Within r2SCAN+rVV10, a film of Sm (0001) on CaS (100) is found to have a minimum distance across the interface d_min of 2.86 angstrom and an interface dipole Δ of 1.15 eV.
Within MS0, ScInCO (R-3m) (remark: doubtful: the gap is so narrow that the bands may be inverted) is found to have a directional harmonic mean hole mass ⟨1/mh*⟩⁻¹ of 0.271 mₑ.
NaBaCuF6 (P312) was studied in r2SCAN, where its conduction-band effective mass parallel to the ab plane equals 23 mₑ.
Electrons in Y2Zr2O7 (Fd-3m) was studied in r2SCAN + spin-orbit coupling, where its Seebeck coefficient (1e+18 cm⁻³ doping, 900 K) equals -610 uV/K, its Seebeck coefficient (1e+19 cm⁻³ doping, 900 K) equals -412 uV/K, its Seebeck coefficient (1e+20 cm⁻³ doping, 900 K) equals -222 uV/K and its Seebeck coefficient (1e+21 cm⁻³ doping, 900 K) equals -72 uV/K.
Within HSE06, Y2Au2Ga (Cmmm) is found to have a cell volume per atom of 22.3 Å3/atom.
Within r2SCAN, V4FeRu (P4/mmm) is found to have a ħω_p (intraband, unscreened) of 4.27 eV, a minimum Drude plasma frequency over polarization directions of 3.60 eV, a position of the lowest plasmon resonance of 11.15 eV, a solar absorptance of an opaque sample of 38 %, a VLT (10 nm film) of 12 % and an energy width ΔE of the hyperbolic window of 0.00 eV.
Within r2SCAN, davanite (K2TiSi6O15) is found to have a CBM effective mass of 46.00 mₑ.
AuGaSe2 (Cc) was studied in r2SCAN+rVV10, where its square root of the a-axis mean-square displacement of Se at 298 K equals 0.106 angstrom, its root-mean-square displacement of selenium atoms along b at 298 K equals 0.113 angstrom and its square root of the c-axis mean-square displacement (MSD) of Se at 298 K equals 0.116 angstrom.
Within vdW-DF3-opt2, ordered SrPb2Te0.5Se2.5 (C2/m) (remark: doubtful: it includes the strain energy of another functional's geometry) is found to have a formation enthalpy of -1.05 eV atom⁻¹.
Cs3YSc2Se6 (C2/m) was studied in r2SCAN+rVV10, where its ΔE_hull equals 8 meV atom⁻¹, its atomisation energy per atom equals 4.53 eV atom⁻¹ and its crystallographic density Dx equals 4.88 g/cm3.
Within LDA, H2HgNCl (Pmma) (remark: without LO-TO splitting) is found to have a highest-frequency Γ mode without LO–TO splitting of 3116 1/cm.
AlB2-type chromium diboride (P6/mmm) (+2.25% equibiaxial strain in (11-20)) was studied in r2SCAN+SOC, where its theoretical Eg equals 0.00 eV. Experimentally, unstrained CrB2 (P6/mmm) has a band gap of 0 eV (a metal, no gap).
A Zr monovacancy in ordered Hf0.875Zr0.125O2 (P1) was studied in r2SCAN with HSE06 band edges, where its unpaired electron number in the q = +3 state equals 1, its unpaired electron number in the q = +1 state equals 1, its unpaired electron number in the q = 0 state equals 0.00, its unpaired electron number in the q = -1 state equals 1, its unpaired electron number in the q = -3 state equals 1 and its unpaired electron number in the q = -4 state equals 0.00.
Within PBEsol, Li5AgCu4 (Cmmm) (-1.5% [100] uniaxial strain) is found to have a DOS near EF (about ±0.2 eV) of 0.313 states/eV per atom.
Within r2SCAN, Cd4SnS5 (I4/mmm) (P = 2 GPa) is found to have a lowest Γ-point phonon frequency excluding acoustic modes (imaginary reported as negative) of 42.69 1/cm.
Within BLYP, a (100) film of LaCoNiP2 (about 8 Å thick, with Y for the outermost La) is found to have a DOS near EF (about ±0.2 eV) of 0.648 states/eV per atom.
Ba2MgZn2 (C2/c) was studied in r2SCAN, where its density of electronic states at εF equals 0.98 per eV per atom.
Ba2InPO6 (Fm-3m) (+2.25% biaxial (001) strain at constant perpendicular cell length) was studied in PET-OMat-S (machine-learned potential) (remark: without LO-TO splitting), where its highest-frequency Γ mode without LO–TO splitting equals 645 1/cm.
Within RPA@r2SCAN, Ta2AlSe2 (R-3m) is found to have a formation enthalpy of -0.45 eV atom⁻¹.
Within r2SCAN, rhombohedral yttrium oxyfluoride is found to have a conduction-band effective mass parallel to the ab plane of 0.92 mₑ.
The (101) face of TiAl3-type Pd3In (I4/mmm) (terminated by Pd over Pd and In and, on the other side, terminated by Pd over In) was studied in r2SCAN, where its mean E_surf equals 1.61 J/m2 and its mean surface stress (fxx + fyy)/2 (tension positive) equals 1.3 N/m.
SrNb2O6 (P21/c) was studied in r2SCAN, where its theoretical Eg equals 3.53 eV. Measurements on it find a band gap of 4.18 eV (powder, UV-vis diffuse reflectance absorption edge).
Na3La2TmTe6 (C2/m) was studied in r2SCAN+rVV10 (remark: 4f levels left out), where its ΔE_hull equals 7 meV atom⁻¹, its crystallographic density Dx equals 5.40 g/cm3 and its formation energy E_f calculated with spin–orbit coupling (SOC) equals -1.591 eV atom⁻¹.
Within r2SCAN with HSE06's shift, In2O3-ZnO-ZrO2 glass (molar ratio 31.6:34.2:34.2) (remark: a learned potential made the glass) is found to have a n at 633 nm of 2.099.